Computed values

| crystal | space group | system | method | remark | result | measured |
|---|---|---|---|---|---|---|
| monoclinic CsGeClF2 | P21/m | - | r2SCAN+rVV10 | - | DOS effective mass md* of the conduction band 3.4 m_e; 300 K effective density of conduction-band states NC 1.6e+20 cm^-3; CB1–CB2 separation 0.38 eV; mh* 1.1 m_e; hole DOS effective mass 3.7 m_e; valence-band effective DOS at 300 K 1.8e+20 cm^-3 | - |
| trigonal TiTaFe4 | P-3m1 | - | r²SCAN | metallic, and in good metals electrons carry most of the heat | ratio of bulk modulus to shear modulus 1.78; speed of sound (longitudinal) 5.55 km/s; transverse elastic wave velocity vt 3.14 km/s; average sound velocity 3.49 km/s; T_Debye 438 K; κph,min 1.2 W/mK | - |
| monoclinic La8IrAl2 | C2/m | - | r²SCAN | - | width of the hyperbolic region 0.00 eV; mean interband ε″ (800–2500 nm) 47 | - |
| tetragonal Ga2GeSe | I-42d | - | r²SCAN | - | position of the strongest Raman peak 186 cm-1; area fraction of the most intense Raman line in per cent 45; scattering efficiency per unit path length and solid angle of the strongest Raman peak 10000 ×10⁻⁹ per cm per sr; Raman scattering efficiency integrated over the whole spectrum 23000 ×10⁻⁹ per cm per sr; directionally averaged high-frequency permittivity 12.28 | - |
| orthorhombic iron germanide | Pnma | - | r²SCAN | - | log-log slope of magnetic moment versus volume 1.19; bulk modulus of elasticity 126 GPa | FeGe (cubic B20, P213): bulk modulus 130 GPa (295 K, high-pressure synchrotron powder diffraction) |
| cubic TaMn4Ir | F-43m | - | r²SCAN | - | spectral reflectance R(λ) at 450 nm 55 %; spectral reflectance R(λ) at 550 nm 60 %; spectral reflectance R(λ) at 633 nm 63 %; spectral reflectance R(λ) at 650 nm 63 % | - |
| Zr0.925Ge0.075O2 | P21/c | random alloy | r²SCAN | - | alloy mixing energy E_mix 23.6 meV atom⁻¹; ΔH_mix/[x(1 − x)] 1.021 eV per shared site; calculated density 5.76 g/cm3; volume in excess of the Vegard's law prediction 0.9 % | - |
| Ac3PdO6 | P-1 | - | r²SCAN | - | 2p-projected electron count per O site in the occupied bands 4.7; occupied O 2p band centre relative to the VBM -2.01 eV | - |
| tetragonal YScIn2N4 | P4mm | - | LDA | doubtful: it includes the strain energy of another functional's geometry | formation energy -1.1 eV per atom | - |
| chalcopyrite silver aluminum selenide | I-42d | - | r²SCAN | - | max. polar LO freq. 389 cm-1 | - |
| tetragonal Sc2Ti2Ge2C | I4/mmm | - | r²SCAN | - | imaginary dielectric function ε2 (interband only) at 0.5 eV 27; imaginary dielectric function ε2 (interband only) at 0.75 eV 23; imaginary dielectric function ε2 (interband only) at 1 eV 20; imaginary dielectric function ε2 (interband only) at 1.25 eV 21; imaginary dielectric function ε2 (interband only) at 1.5 eV 20; imaginary dielectric function ε2 (interband only) at 2 eV 17 | - |
| cubic boron nitride | F-43m | migration of the arsenic interstitial, zinc-blende, +5 charge state | HSE06 | In r2SCAN a form with the displaced host atom further from the guest, or the host further rearranged, lies up to 1.0 eV below the lowest compact form | barrier to long-range migration in three dimensions 7.37 eV | - |